Compound  Space group  System  Method  Remark  Result
rubidium triiodide  Pnma, No. 62  sodium atom occupying a rubidium lattice site (NaRb), 1 of 8 replaced  optB88-vdW  doubtful: it includes the strain energy of another functional's geometry  substitutional energy 1.14 eV
Ac2MgN2I2  I4/mmm, No. 139  -  HSE06  -  calculated VBM–CBM gap 1.42 eV
ordered Cd0.5Zn0.5Se (110)  Pmn21, No. 31  top layer CdZnSe2, then CdZnSe2, from the bulk band edges  HSE06  -  surface electron affinity χ 4.34 eV
AlMo4S8  R3m  -  r²SCAN  -  calculated direct band gap 0.43 eV
BaMg2Si2O7  C2/c, No. 15  +1.5% biaxial strain parallel to (001)  DSH  -  calculated VBM–CBM gap 8.59 eV
C24H26Cl2N4O12  P2/c  -  r2SCAN+rVV10  -  44 component of the elastic stiffness tensor in Voigt notation 10.0 GPa; 55 component of the elastic stiffness tensor in Voigt notation 23.3 GPa; 66 component of the elastic stiffness tensor in Voigt notation 11.5 GPa; 15 component of the elastic stiffness tensor in Voigt notation 19.5 GPa; 25 component of the elastic stiffness tensor in Voigt notation -1.5 GPa; 35 component of the elastic stiffness tensor in Voigt notation 18.1 GPa
AuSn2In  P4/mmm, No. 123  -  LDA  doubtful  avg. Fermi velocity v_F 11.34 10⁵ m/s
CaLa4Cu6S10  P-1, No. 2  free carriers (electrons)  HSE06+SOC  -  Seebeck coefficient at 300 K and a carrier concentration of 1e+18 cm⁻³ -589 uV/K; Seebeck coefficient at 300 K and a carrier concentration of 1e+19 cm⁻³ -392 uV/K; Seebeck coefficient at 300 K and a carrier concentration of 1e+20 cm⁻³ -203 uV/K; Seebeck coefficient at 300 K and a carrier concentration of 1e+21 cm⁻³ -55 uV/K
C16H12N2O  P-1  -  r2SCAN+rVV10  -  energy above the convex hull 333 meV atom⁻¹; E_coh 5.19 eV atom⁻¹; density ρ 1.39 g/cc
CaPd12Bi3  P4/mmm  -  r²SCAN  -  K_0 133 GPa
Na2Ba2UO2S4  P-1  -  HSE06  -  calculated direct band gap 2.63 eV; bandgap calculated with spin–orbit coupling (SOC) 2.39 eV; calculated E_g^dir (with SOC) 2.39 eV
Sr4Ti3O10  I4/mmm, No. 139  holes  HSE06+SOC  -  Seebeck coefficient at 600 K and a carrier concentration of 1e+18 cm⁻³ 791 uV/K; Seebeck coefficient at 600 K and a carrier concentration of 1e+19 cm⁻³ 593 uV/K; Seebeck coefficient at 600 K and a carrier concentration of 1e+20 cm⁻³ 396 uV/K; Seebeck coefficient at 600 K and a carrier concentration of 1e+21 cm⁻³ 207 uV/K
o-hafnium oxide  Pca21, No. 29  yttrium atom occupying a hafnium lattice site (YHf), with 12.5% yttrium  r2SCAN+D3(BJ)  -  net spin magnetisation per cell 1 Bohr magnetons; largest on-site spin moment 0.238 Bohr magnetons
AcHg2Al2  P4/nmm  -  r²SCAN  -  mean imaginary part of the interband dielectric function from 800 to 2500 nm 30
Au8Zn2Ga  C2/m, No. 12  -  r²SCAN  -  Re ε_r at 633 nm wavelength -16; imaginary relative permittivity (2nk) at 633 nm 14
NbRh2Zn (100)  I4/mmm, No. 139  4.0 Å thin film  optB88-vdW  -  workfunction 4.95 eV
NiHg4  Im-3m, No. 229  -  r²SCAN  metallic, and in good metals electrons carry most of the heat  ratio of bulk modulus to shear modulus 2.01; longitudinal speed of sound 2.98 km s⁻¹; shear sound velocity 1.63 km s⁻¹; average elastic wave velocity v_m 1.82 km s⁻¹; θ_D 192 K; amorphous limit of the lattice thermal conductivity 0.44 W m-1 K-1
LaAt3  Cmcm, No. 63  -  PET-MAD-S 1.6+D3(BJ) (machine-learned potential)  -  G_Hill 11.96 GPa; Hill-averaged Young's modulus 30.93 GPa; VRH Poisson's ratio 0.293
InAl2Sb3  P3m1, No. 156  -  r2SCAN+rVV10  -  atomic volume 30.9 Å^3/atom
ScAg2Zn  F-43m, No. 216  -  r²SCAN  -  shortest Ag–Ag bond length 2.83 Å; shortest Sc–Zn distance 2.83 Å
PdO2  Pbcn  pH: 7  a Pourbaix diagram (r2SCAN+rVV10, with tabulated energies of ions and oxides)  -  energy above the Pourbaix hull at pH = 7 and E = 1.23 V 0.00 eV atom⁻¹; dissolved plus gaseous atom fraction on an O- and H-free basis (pH = 7, E = 1.23 V) 0.00 %; V(O-containing solid products)/V(parent) at pH 7, E = 1.23 V 0.0
FePt2  I4/mmm, No. 139  -  r²SCAN  -  max. atomic moment 3.34 Bohr magnetons; μ_0M 1.05 T; absolute DOS spin polarization at E_F 41 %; energy advantage of parallel spin alignment over the best alternative arrangement 14 meV per magnetic atom
ordered Ba1.5Sr0.5Mg  P4/mmm, No. 123  -  r²SCAN  -  electric field gradient (EFG) V_zz at strontium nuclei 0.49 ×10²¹ V/m²; asymmetry parameter η of the Sr EFG tensor 0.00; Sr quadrupolar coupling constant C_Q (absolute value) 3.63 MHz; highest ν_NQR(Sr) 0.605 MHz; electric field gradient (EFG) V_zz at magnesium nuclei 0.06 ×10²¹ V/m²; asymmetry parameter η of the Mg EFG tensor 0.00
CoSi(100) grown on Mo5Si3(100)  -  -  r2SCAN+rVV10  -  ideal work of separation (W_sep) 4.26 J m-2; closest atomic contact across the interface 2.29 Å; work function of CoSi minus that of Mo5Si3 0.28 eV